Mg2SnGeN4 in I-42m by HSE06 => computed band gap 2.54 eV
Ca2Cu4Ga3Sn in P-4m2 by r2SCAN => field gradient Vzz (Ca) 0.71 ×10²¹ V/m², field gradient's asymmetry (Ca) 0.36, quadrupole coupling size (Ca) 0.702 MHz, highest NQR line (Ca) 0.148 MHz, field gradient Vzz (Sn) -12.7 ×10²¹ V/m², field gradient's asymmetry (Sn) 0.00
C4H14N3O12S2Tb in P-1 by HSE06 (remark: 4f levels left out) => computed band gap 4.64 eV
YMoS3 in R-3, neutral vacancy on the Mo sublattice by r2SCAN => change of the net moment by a vacancy 0.00 μB
LaBiF6 in Amm2 by r2SCAN => volume 13.9 Å³ per atom
Cu2HgI5 in P1 by r²SCAN+rVV10 => volume 34.1 Å³ per atom
orthorhombic lanthanum manganite by r2SCAN => width of the clear window above the lowest plasmon 0.00 eV, width of the hyperbolic range of photon energy 0.00 eV, chroma C* 21, lightness L* 28, redness a* 3, yellowness b* -21
KScH2As2O8 in C2/c by r2SCAN => mean phonon frequency (K) 110 cm-1, mean phonon frequency (Sc) 287 cm-1, mean phonon frequency (H) 1639 cm-1, mean phonon frequency (As) 326 cm-1, mean phonon frequency (O) 449 cm-1
ZrN (100) on a BAs (110) substrate by r²SCAN+rVV10 (remark: this method failed a lab check: work of separation) => work of separation 1.67 J/m²
Rb2LiNF6 in Fm-3m by HSE06 => computed smallest direct gap 4.344 eV
Ba2ScAsO6 in Fm-3m, 600 K by r2SCAN => lattice thermal conductivity 4.8 W/(m K), isotopically pure lattice thermal conductivity 4.9 W/(m K), lattice thermal conductivity in 100 nm grains 3.6 W/(m K), lattice thermal diffusivity 1.6 mm²/s, isochoric heat capacity 3.04 MJ/(m³ K), heat capacity weighted anharmonic linewidth percent of frequency 4.1
Ga4AsPSb2 in I-4, +0.5% axial strain in the [100] direction by r2SCAN => energy relative to the unstrained cell 0.155 meV/atom, uniaxial stress, positive in tension 0.400 GPa
calcium ruthenium trioxide in Pnma by r2SCAN => Curie temperature 488 K, mean field temperature 674 K, Curie Weiss temperature 674 K, magnon bandwidth 350 meV [measured: Curie-Weiss temperature -138 K (perovskite)]
PbTe2 in I4/mcm, (101) surface by r²SCAN+rVV10 => surface energy 0.39 J/m²
tin monosulfide in P21/m, (001) biaxial strain, ε = +2% by rSCAN => computed smallest direct gap 1.016 eV [measured: unstrained SnS (orthorhombic layered Pmcn, Pnma): smallest direct gap 1.29 eV (300 K, polarised photoluminescence)]
Ca2GaSbO6 in P21/c by r2SCAN => electron mass (along b) 0.41 m_e, electron mass (normal to the ab plane) 0.48 m_e, electron mass (along a) 0.52 m_e
Ga2Al2As3Bi in Cm by GFN1-xTB (tight binding) => volume 26.3 Å³ per atom
ZnAlCrS4 in Imma by r2SCAN => shear modulus 49.7 GPa, Young's modulus 127 GPa, Poisson ratio 0.28, density 3.62 g/cm³, hydrostatic bulk modulus 95.0 GPa, universal anisotropy index 0.47
Cd2TeSe in I-42d by r²SCAN + SOC (remark: The undoped crystal's own electrons and holes change the coefficient by 10 μV/K or more up to 10¹⁸ per cm³ at 900 K, and the second set's often at heavier doping and lower temperature too. Those values hang on the gap, and on giving electrons and holes the same relaxation time. r2SCAN usually makes a gap too narrow. HSE06 gives these bands a gap of 1.27 eV) => undoped conductivity over relaxation time (600 K) 0.00054 ×10¹⁸ per Ω m s, undoped conductivity over relaxation time (900 K) 0.019 ×10¹⁸ per Ω m s
gadolinium stannate in Fd-3m, Sn 3d5/2 photoelectron line by HSE06 => binding energy from the valence band top 480.68 eV
α-eucryptite (LiAlSiO4) by r2SCAN => elastic constant (C11) 163 GPa, elastic constant (C12) 76.5 GPa, elastic constant (C13) 47.6 GPa, elastic constant (C33) 221 GPa, elastic constant (C44) 46.2 GPa, elastic constant (C14) 0.3 GPa
calcium orthotellurate in P21/c, vacancy on the O sublattice, 4e site (0.17, 0.18, 0.45) by r²SCAN with HSE06 band edges (remark: further charges may be stable) => transition level above valence band (+2/0) 2.44 eV, transition level below conduction band (+2/0) 3.02 eV
Sc4HfN4 in I4/m by r2SCAN => elastic constant (C11) 349 GPa, elastic constant (C12) 77.3 GPa, elastic constant (C13) 105 GPa, elastic constant (C33) 342 GPa, elastic constant (C44) 125 GPa, elastic constant (C66) 135 GPa
CdInPS in R3m by phonons at Γ and the response to a field (r²SCAN) => static permittivity, as AMSET was given it 11.0, polar phonon's effective energy 37 meV
Nb2ON2F in I4/mmm by r2SCAN => formation energy -2.02 eV per atom
ScV2O6 in Cm by GW (G0W0@r²SCAN) => distance between the two spins' valence tops 3.14 eV, distance between the two spins' conduction bottoms 0.12 eV, quasiparticle weight at valence top 0.66, quasiparticle weight at conduction bottom 0.68
W3Cr2 in P4/mmm by r²SCAN+rVV10 (remark: doubtful: it includes the strain energy of another functional's geometry) => formation energy 0.14 eV per atom
Sc2Al4C3O3 in P-6m2 by r²SCAN+rVV10 => computed band gap 1.79 eV
Hf3Ru2Cu in P4/mmm by r2SCAN => formation energy -0.60 eV per atom
BiTiAsO5 in P-1 by r²SCAN+rVV10 shifted to the HSE06 gap => refractive index at long wavelengths 2.22, electronic permittivity 4.93, refractive index at 589 nm 2.30, birefringence at long wavelengths 0.150, birefringence at 589 nm 0.166, Abbe number 20
K4BiH in Cmcm by r²SCAN+rVV10 shifted to the HSE06 gap => computed onset above band gap 0.18 eV, onset of direct absorption at 10 per μm 1.73 eV, direct absorption at 589 nm 33 per μm, efficiency of an ideal solar cell 0.5 μm thick by direct absorption 27.6 %
TaVPd2Si4 in P4/mmm by PET-MAD-S 1.6 (machine-learned potential) => elastic constant C44 74.54 GPa, Poisson's ratio (Hill average) 0.363